Within r²SCAN, Ce3CuSiS7 [No. 173] (temp. 600 K) is found to have a lattice thermal conductivity (a) of 1.1 W/(m K), a lattice thermal conductivity (b) of 1.1 W/(m K) and a lattice thermal conductivity (c) of 1.5 W/(m K).
Within r²SCAN+D3(BJ)+SOC, an Au dopant on a Zn site (AuZn) (site 1 of 2) in monoclinic ZnAs2 (sublattice concentration 1/16) (remark: doubtful: it includes the strain energy of another functional's geometry) is found to have a substitution energy of 1.12 eV.
Within r²SCAN+U, BiNiPuO6 [No. 163] is found to have a nearest neighbours (Pu–O) of 2.01 Å, a nearest neighbours (Ni–O) of 2.07 Å and a nearest neighbours (Bi–O) of 2.35 Å.
Within r²SCAN, tetragonal FeSi2 is found to have a shear modulus of 140 GPa, a Young's modulus of 340 GPa, a Poisson ratio of 0.21, a density of 5.06 g/cm³, a hydrostatic bulk modulus of 193 GPa and a universal anisotropy index of 0.10. When it is measured, the density is 4.74 g/cm³ (tetragonal, 298 K) and the bulk modulus is 182 GPa (α). When FeSi2 (Cmce) is measured, the Young's modulus is 205 GPa.
Within r²SCAN shifted to the HSE06 gap with spin–orbit coupling, SrCaAuBi [F-43m] is found to have a direct absorption at 589 nm of 71 per μm and an efficiency of an ideal solar cell 0.5 μm thick by direct absorption of 0.3 %.
Within r²SCAN, Cs4KHg3F12 [No. 229] is found to have a volume of 19.9 Å³/atom.
Within HSE, a Li dopant on a Cd site (LiCd) in Cu2CdGeSe2S2 [No. 5] is found to have a transition level above valence band (0/-1) of 0.05 eV and a transition level below conduction band (0/-1) of 1.15 eV.
LiH [No. 225] was studied in PBEsol+D3(BJ), where its volume equals 7.5 Å³/atom. Experimentally, it has a volume of 8.45 Å³/atom (diffraction).